Ra(N3)2 (radium azide) [P2_1/m]
functional: r2SCAN
volume per atom: 17.4 Å3/atom

Sr2Mg2Zn [Immm]
functional: r2SCAN
volume per atom: 32.1 Å3/atom

LaRu3Ge2 [P6/mmm]
functional: r2SCAN
volume per atom: 17.5 Å3/atom

PdRhTe2 [P-3m1]
functional: BEEF-vdW
volume per atom: 21.8 Å3/atom

rock-salt BaSe [Fm-3m]
functional: r2SCAN
volume per atom: 36.7 Å3/atom
expt.: volume = 35.94 Å³/atom (diffraction)

Li2O (lithia) [Fm-3m], at a pressure of 10 GPa
functional: PBEsol
volume per atom: 7.3 Å3/atom
expt.: Li2O (Fm-3m) at ambient pressure: volume = 8.22 Å³/atom (diffraction)

KAsSe2 [Cc]
functional: r2SCAN+rVV10
volume per atom: 30.3 Å3/atom
expt.: KAsSe2 (P1): volume = 30.79 Å³/atom (diffraction)

KAuF4 [I4/mcm]
functional: r2SCAN
volume per atom: 17.0 Å3/atom
expt.: volume = 17.01 Å³/atom (diffraction)

SrIrH7 [P2_12_12_1]
functional: r2SCAN
volume per atom: 9.7 Å3/atom

RbTlIn2Te4 [I422]
functional: HSEsol
volume per atom: 33.5 Å3/atom

TiCoAs [Pnma]
functional: PBE
volume per atom: 13.6 Å3/atom

NiAg2Al [F-43m]
functional: PBEsol
volume per atom: 14.5 Å3/atom

Au (gold), at a pressure of 4.5 GPa
functional: MS2
volume per atom: 16.5 Å3/atom
expt.: Au (Fm-3m) at ambient pressure: volume = 16.88 Å³/atom (293 K, diffraction)

In3Sn [P4/mmm]
functional: r2SCAN
volume per atom: 26.5 Å3/atom

Li2AuSn [F-43m]
functional: PBEsol
volume per atom: 16.7 Å3/atom
expt.: volume = 16.68 Å³/atom (diffraction)

LuAgSn [P-62m]
functional: PBE
volume per atom: 23.0 Å3/atom

layered lithium niobite
functional: rev-vdW-DF2
volume per atom: 9.6 Å3/atom
expt.: volume = 9.66 Å³/atom (diffraction)

bcc tantalum metal
functional: EAM (force field)
volume per atom: 18.0 Å3/atom
expt.: volume = 18.01 Å³/atom (diffraction)

Cs2CaSnO4 [Cmc2_1]
functional: r2SCAN
volume per atom: 23.7 Å3/atom

Ca3PbN [Pnma]
functional: r2SCAN+rVV10
volume per atom: 24.3 Å3/atom

NH4AgCl4 [P-4]
functional: r2SCAN+rVV10
volume per atom: 18.1 Å3/atom

LaAcTi2O6 [Imm2]
functional: r2SCAN
volume per atom: 12.6 Å3/atom

WC-type tantalum monocarbide
functional: PBEsol
volume per atom: 11.3 Å3/atom
expt.: TaC (Fm-3m): volume = 11.04 Å³/atom (diffraction)

ordered Sn0.25Si0.75 [P-4m2], uniaxial [100] strain of -1.6%
functional: r2SCAN
volume per atom: 23.2 Å3/atom